a Pourbaix diagram (r2SCAN, with tabulated energies of ions and oxides) gives FeSe (space group P4/nmm) a largest share of its atoms other than O and H that dissolve or leave as gas at pH 0 from −0.2 to 0.2 V of 100 %, a volume of the solids with oxygen that it turns into where it is least stable at pH 0 from −0.2 to 0.2 V, over its own of 0.00 and a largest driving force to decompose in water at pH 0 from −0.2 to 0.2 V of 0.47 eV per atom.